HSEsol predicts that ScSbSe$_3$ [P2$_1$/m] has a calculated energy gap of 1.07 eV.

r2SCAN with HSE06 band edges gives a N-on-O substitution in SrZr$_4$(AsO$_4$)$_6$ [R$\bar{3}$] (on the 18f position with (x, y, z) = (0.01, 0.18, 0.09)) a number of unpaired electrons (q = +1) of 2, a number of unpaired electrons (q = 0) of 1 and a number of unpaired electrons (q = -1) of 0.00.

r2SCAN predicts that Cs$_2$Ca$_2$Be$_3$F$_{12}$ [P2$_1$3] has a K/μ of 1.55, a v$_l$ of 4.07 km/s, a shear sound velocity of 2.40 km/s, an average elastic wave velocity v$_m$ of 2.66 km/s, a θ$_D$ of 315 K and a minimum lattice thermal conductivity of 0.78 W/mK.

r2SCAN+rVV10 predicts that B2 SrTe has a volume of 33.3 Å³/atom.

r2SCAN+rVV10 predicts that (NH4)2C8O4F4 [C2/m] has a H–N nearest-neighbor distance of 1.03 Å, a C–O nearest-neighbor distance of 1.25 Å, a C–F nearest-neighbor distance of 1.34 Å and a d$_{NN}$(C–C) of 1.39 Å.

r2SCAN+rVV10 predicts that SrGe$_2$O$_3$ [Cmcm] has a volume of 17.5 Å³/atom.

r2SCAN with HSE06 band edges predicts that a K-on-Ba substitution in BaGeSi$_3$O$_9$ [P$\bar{6}$c2] (remark: further charges may be stable) has an emission bandwidth at 300 K for electron capture by a center of charge 0 of 0.81 eV.

r2SCAN predicts that LaAlWO$_6$ [P312] has a calculated widest gap in the density of states around E$_F$ of 3.539 eV and a calculated gap between the highest occupied and lowest unoccupied levels of 3.539 eV.

HSE12s predicts that the (010) face of NiCu$_5$Al$_6$ [Cmmm] (18.5 Å slab) (remark: doubtful: it includes the strain energy of another functional's geometry) has an E$_{surf}$ of 0.74 J/m².

r2SCAN gives amorphous Al49Si32Hf19 oxynitride with 20% N (remark: a learned potential made the glass) a static relative permittivity ε$_r$ of 10.231.

r2SCAN predicts that CoRhS$_4$ [P2$_1$/c] has a d$_{NN}$(S–S) of 2.10 Å, a Co–S nearest-neighbor distance of 2.36 Å and a Rh–S nearest-neighbor distance of 2.38 Å.

r2SCAN gives a Mg-on-Al substitution neighboring a Cu interstitial in sapphire (Al$_2$O$_3$) (remark: the host may rearrange around Mg_Al–Cu_i(-2); Mg_Al–Cu_i can rearrange into a lower defect) an ε(0/−2) − E$_v$ of 6.75 eV.

r2SCAN gives CoNiAl$_{12}$ [P$\bar{1}$] (-1.2% strain applied along the [001] axis) a volume of 14.9 Å³/atom.

HSE06 predicts that Sc$_2$HfNbGe$_2$ [P$\bar{4}$m2] has a wavenumber of the lowest-lying optical phonon at the Brillouin zone centre (negative if imaginary) of 126.1 cm^-1.

r2SCAN+rVV10 predicts that Cs$_3$TbTm$_2$Se$_6$ [C2/m] has a valence-band separation E$_{v1}$ − E$_{v2}$ of 0.00 eV.

r2SCAN gives ordered Ba$_{0.5}$Ca$_{0.5}$Ag$_5$ [Pmmm] a PDOS(E$_F$) of barium 5d orbitals per eV per atom of Ba of 0.75, a PDOS(E$_F$) of calcium 3d orbitals per eV per atom of Ca of 0.40 and a PDOS(E$_F$) of silver 4d orbitals per eV per atom of Ag of 0.044.

r2SCAN predicts that the (110) face of Pb$_2$ZrTiO$_6$ [I4mm] (ZrTiO$_4$-terminated, with Pb$_2$O$_2$ beneath and, on the other side, Pb$_2$O$_2$-terminated, with ZrTiO$_4$ beneath) has an average surface formation energy of 0.89 J/m² and an average isotropic surface stress (positive = tensile) of 1.7 N/m.

r2SCAN gives La$_4$FeOS$_6$ [Cm] a bandgap pressure coefficient α$_P$ of -22.5 meV/GPa, a calculated band gap volume deformation potential of 1.56 eV, a calculated dE_g^dir/d ln V of 1.53 eV, a logarithmic derivative of the magnetic moment with respect to volume of 0.12 and a bulk modulus of 69.3 GPa.

r2SCAN predicts that Sr$_2$Pd$_5$Cu$_5$ [Pmmm] has an Im ε$_{inter}$ at ħω = 3 eV of 11 and an Im ε$_{inter}$ at ħω = 5 eV of 4.8.

PBEsol gives Ca$_2$ZnO$_3$ [P2$_1$/m] a wavenumber of the lowest-lying optical phonon at the Brillouin zone centre (negative if imaginary) of 39.72 cm^-1, a relative permittivity ε$_r$ (electronic contribution, averaged over directions) of 4.321 and a n$_∞$ (orientational average) of 2.079.

r2SCAN+rVV10 predicts that RbCeBeSe$_3$ [P2$_1$/m] has a net magnetic moment μ of 0.17 μB/atom.

HSE06 + spin-orbit coupling predicts that BeZnGe$_2$As$_4$ [I$\bar{4}$2m] has a thermopower S (undoped, T = 300 K) of -277 uV/K, a thermopower S (undoped, T = 600 K) of -186 uV/K and a thermopower S (undoped, T = 900 K) of -133 uV/K.

PBEsol predicts that AgGaTe2 [I-42d] has a volume of 29.8 Å³/atom. In experiments on it, the volume is 29.51 Å³/atom (diffraction).

r2SCAN gives the a-SiO$_2$/a-HfO$_2$ interface with Ag–Eu oxide interlayer (cation ratio 75:25) (remark: a learned potential made the glass) a threshold voltage shift of -0.990 V, an increase in total thickness (Δd) of 2.13 Å and a formation energy E$_f$ per cation (crystalline oxide reference) of -0.026 eV.

PBEsol gives In2AlP2N [Cm] a wavenumber of the lowest-lying optical phonon at the Brillouin zone centre (negative if imaginary) of 78.21 cm^-1.

r2SCAN gives SrCa$_2$F$_6$ [I4/mmm] a per-axis rms displacement of Sr atoms from equilibrium at 298 K of 0.078 Å, a per-axis rms displacement of Ca atoms from equilibrium at 298 K of 0.082 Å and a per-axis rms displacement of F atoms from equilibrium at 298 K of 0.098 Å.

r2SCAN + spin-orbit coupling predicts that free holes in ordered In$_{0.5}$Ga$_{0.5}$F$_3$ [R$\bar{3}$] (remark: The holes are so heavy that they may hop rather than move in bands, which the calculation assumes) has an absolute Seebeck coefficient S(T = 300 K) at doping level N = 1e+18 cm⁻³ of 802 uV/K, an absolute Seebeck coefficient S(T = 300 K) at doping level N = 1e+19 cm⁻³ of 604 uV/K, an absolute Seebeck coefficient S(T = 300 K) at doping level N = 1e+20 cm⁻³ of 406 uV/K and an absolute Seebeck coefficient S(T = 300 K) at doping level N = 1e+21 cm⁻³ of 218 uV/K.

r2SCAN predicts that PtIn$_3$Ga$_3$Ge$_2$ [P$\bar{6}$2m] has a width of the energy range where the principal components of Re ε differ in sign of 0.00 eV and an average imaginary part of the interband relative permittivity (800–2500 nm) of 88.

r2SCAN predicts that Sc$_2$MgCu$_3$ [P$\bar{3}$m1] has a Sc 3d electron count per atom (filled states) of 2.1, an occupied Sc 3d band centre relative to E$_F$ of -1.91 eV, a Cu 3d electron count per atom (filled states) of 9.7 and an occupied Cu 3d band centre relative to E$_F$ of -3.30 eV.

r2SCAN gives Pr$_3$InO [Pm$\bar{3}$m] a plasma energy ħω_p of 3.88 eV, an rms electron group velocity at E$_F$ of 5.67 ×10⁵ m/s and an interconnect figure of merit ρλ of 18.6 ×10⁻¹⁶ Ω m².

HSE06 predicts that SrCuP [P6$_3$/mmc] has a calculated smallest direct band-gap energy E$_g$,dir of 1.07 eV and a calculated E$_g$ (with SOC) of 0.33 eV.

r2SCAN gives K$_3$Al$_2$GaSb$_3$H$_3$ [Cm] a highest zone-center phonon frequency of the computed cell of 1603 cm^-1 and an E$_{mix}$ (ref. KAlSbH and KGaSbH, both R3m) of 1.595 meV per atom.